Computed values

| crystal | symmetry | method | static k value | lab value |
|---|---|---|---|---|
| rhombohedral F₃Ni | No. 148 | PBEsol+U | 6.8 | - |
| zircon-type O₄VY | - | DFT (r2SCAN) | 11.2 | static permittivity = 9.9 (polycrystal, microwave dielectric measurement) |